DFT results

r2SCAN gives CrO3 (space group Ama2, #40) (ISPIN = 1) a density ρ of 2.82 g cm⁻³ and an E_coh of 4.64 eV per atom. Experiment gives CrO3 (Ama2) a cohesive energy of 1733.6 kJ/mol (298.15 K, atomisation enthalpy at 298 K). Experiment gives CrO3 (orthorhombic, Ama2) a density of 2.81 g/cm³.
CHGNet 0.3.0+D3(BJ) (machine-learned potential) predicts that a sheet of WSSe (space group R3m, #160) (N = 2 layers) has an energy of cleavage of 0.55 J m-2.
r2SCAN gives VNiSi (space group Pnma, #62) an atomic volume of 12.2 Å^3/atom.
PBEsol predicts that Ti3Fe3N (space group Fd-3m) (remark: the magnetic order is undecided) has a largest local moment of 0.71 μB, a μ0M of 0.16 T, a modulus of the electron spin polarization P(EF) of 54 % and an energy of the lowest non-ferromagnetic order relative to the ferromagnetic state of 3 meV per magnetic atom.
the Wannier-Mott model (on r2SCAN's masses and permittivity) predicts that ordered Hg0.25Zn0.75O (space group P2_1, #4) has an effective Bohr radius of the Mott-Wannier exciton of 13.8 Å and an exciton binding energy in the hydrogenic Wannier model of 0.099 eV.
PBEsol gives white tin (Sn) a phonon-limited in-plane resistivity ρab at room temperature of 8.586 uOhm cm, a phonon-limited resistivity along the c axis at room temperature of 13.83 uOhm cm, a λep of 0.776 and an electronic MFP λe (T = 300 K) of 9.145 nm. Experiment gives Sn (I41/amd) a resistivity of 9.9 μΩ cm (β, single crystal, in the basal plane, 298 K), a resistivity of 13.3 μΩ cm (tetragonal, along c, 298 K) and an electron–phonon coupling constant of 0.72 (inversion of superconducting tunnelling spectra).
r2SCAN gives YAlGa2N4 (space group I-4, #82) (+1.6% [001] uniaxial strain, lateral dimensions fixed) a mh* (harmonic average over directions) of 1.812 m_0, a ΔE vs. the undeformed cell of 1.855 meV atom⁻¹ and a uniaxial tensile stress (negative in compression) of 3.150 GPa.
PBE gives ZrTa6Nb2S (space group P4/nmm, #129) (ISPIN = 1) an E_f of -0.28 eV per atom.